Simulation summary

| Formula | Space group | experimental value | Functional | Remark | Magnetic moment [μB per atom] |
|---|---|---|---|---|---|
| As<sub>2</sub>CuO<sub>4</sub> | No. 130 | As2CuO4 (tetragonal trippkeite (schafarzikite type), P42/mbc): saturation moment per atom = 0.15 μB (1.85 K, SQUID magnetization) | HSE06 hybrid DFT | not the ground state | 0.14 |
| TlErTe2 | R-3m | - | DFT (PBEsol) | not the ground state | 0.68 |
| FeCr2Te4 | C2/m | - | r2SCAN meta-GGA | - | 1.40 |
| CsRb2VSe3S | Cmc21 | - | r2SCAN+rVV10 | - | 0.00 |
| HgIn2Se4 | I-4 | - | r2SCAN+rVV10 | - | 0.00 |
| Sc<sub>2</sub>TaS<sub>6</sub> | No. 12 | - | r2SCAN+D4 | - | 0.00 |
| Mn<sub>2</sub>IrCo<sub>2</sub>NiGa<sub>2</sub> | No. 115 | - | DFT (PBEsol) | - | 1.11 |
| RhTiTaO6 | P42nm | - | r2SCAN+U | - | 0.00 |
| Ca2MgB2N4 | I-42d | - | DFT (PBEsol) | - | 0.00 |
| Cr<sub>4</sub>SiSe<sub>8</sub> | No. 216 | - | r2SCAN+U | - | 0.00 |
| Y2ScZn2 | Immm | - | r2SCAN meta-GGA | - | 0.23 |
| Ti<sub>3</sub>Fe<sub>4</sub>Si<sub>4</sub> | No. 71 | - | r2SCAN meta-GGA | - | 0.00 |